compound; symmetry; case; theory; result; lab value
MgO (magnesia); -; -1.2% equibiaxial strain in (111); DFT-PBE; low-frequency dielectric constant 10; unstrained MgO (cubic, Fm-3m): static permittivity = 9.6
SrIn2As2; R-3m; -; DFT-PBE; "ρ_calc 5.28 g cm⁻³; energy above the convex hull of competing phases -40 meV/atom; cohesive energy 3.06 eV per atom; density of states at the Fermi energy 0.004 per eV per atom"; -
Ag2PtCl6 (silver chloroplatinate); P-31m; -; r2SCAN+rVV10; magnetization M 0.0 μB per atom; -
NaCo(CO3)2; R-3; compare: mixture; DFT-PBE; "DFT-PBE atomic volume 10.13 Å^3/atom; PBE formation energy -1.373 eV per atom"; -
YNiP; I4_1md; -; DFT-r2SCAN; "ρ_calc 5.88 g cm⁻³; energy above the convex hull of competing phases 7 meV/atom; cohesive energy 5.38 eV per atom; density of states at the Fermi energy 0.46 per eV per atom"; -
Mg6Cu16Si7-type Nb6Ni16Ge7; -; -; DFT-r2SCAN; "ρ_calc 9.09 g cm⁻³; energy above the convex hull of competing phases 3 meV/atom; cohesive energy 5.22 eV per atom; density of states at the Fermi energy 0.64 per eV per atom"; -
ordered Hf0.25Zr0.75O2; Cm; -; DFT-HSE06; computed smallest direct gap 6.449 eV; -
K2AuP; Cmcm; -; PET-OMAD-S (machine-learned potential); minimum optical phonon frequency ω_min at the Γ point (imaginary modes negative) 44.01 1/cm; -
KLiMgAs2; I-4m2; -; r2SCAN+rVV10; "ρ_calc 3.31 g cm⁻³; energy above the convex hull of competing phases 70 meV/atom; cohesive energy 2.79 eV per atom"; -
Ba2As; I4/mmm; -; r2SCAN+rVV10; "ρ_calc 5.22 g cm⁻³; energy above the convex hull of competing phases 65 meV/atom; density of states at the Fermi energy 0.52 per eV per atom"; -
HfIr2; Fd-3m; -; DFT-PBE; "ρ_calc 18.45 g cm⁻³; energy above the convex hull of competing phases 174 meV/atom; cohesive energy 7.68 eV per atom; density of states at the Fermi energy 0.91 per eV per atom"; -
K2TaSbO6; Imma; -; DFT-r2SCAN; "ρ_calc 5.41 g cm⁻³; energy above the convex hull of competing phases 27 meV/atom; cohesive energy 5.25 eV per atom"; -
BaN2; P3121; wavelength: 633, thickness: 10; DFT-r2SCAN; "plasma energy (minimum over polarisation directions) 0.88 eV; width of the transparency window above the lowest plasmon 0.07 eV; reflectance at 633 nm 69 %; quasi-static Q_LSPR (−ε_1/ε_2) at 633 nm 5.80; CIE 1976 lightness (L*) 84; red–green coordinate a* -6"; -
TlCa2SbTe4; C2/c; -; r2SCAN+rVV10; volume 33 Å^3/atom; -
ZrPtGe; F-43m; -; PW91; "minimum optical phonon frequency ω_min at the Γ point (imaginary modes negative) 169.3 1/cm; average high-frequency dielectric constant 17.94; long-wavelength refractive index n_∞ averaged over polarisation directions 4.236; signed birefringence (n_ε − n_ω) 0.000"; -
rock-salt magnesium sulphide; Fm-3m; -; GW (G0W0@PBE); computed band gap 4.2 eV; -
Zr6OsBi2; P-62m; -; DFT-PBEsol; "logarithmic average phonon frequency ω_log 8.2 meV; London magnetic penetration depth of the defect-free crystal 93 nm; clean-limit coherence length 30 nm; superconducting gap anisotropy on the Fermi surface 48 %; product λ⟨ω²⟩ of EPC constant and mean square phonon frequency 141 meV²"; -
InGaO3 II; -; P = 9 GPa; HSE06@PBE; computed band gap 3.5 eV; InGaO3 (β-Ga2O3 type, C2/m) at ambient pressure: band gap = 3.3 eV (approximate)
Ga2O3 (gallia); C2; -; DFT-r2SCAN; magnetization M 0.0 μB per atom; -
AgBi2Se3Cl; P2_1/m; -; HSE06 with spin-orbit coupling; computed band gap 0.8 eV; -
ThCr2Si2-type SrCo2Si2; I4/mmm; -; DFT-r2SCAN; "ρ_calc 5.26 g cm⁻³; energy above the convex hull of competing phases -10 meV/atom; cohesive energy 4.57 eV per atom; density of states at the Fermi energy 0.31 per eV per atom"; -
CoPt2Al2; Imm2; -; MACE-MPA-0 (machine-learned potential); minimum optical phonon frequency ω_min at the Γ point (imaginary modes negative) 73.94 1/cm; -
GdBiO3; P3m1; -; DFT-r2SCAN; "ρ_calc 9.22 g cm⁻³; cohesive energy 5.41 eV per atom"; -
reidite (zirconium orthosilicate); -; -; BLYP; volume 10 Å^3/atom; volume = 9.81 Å³/atom (diffraction)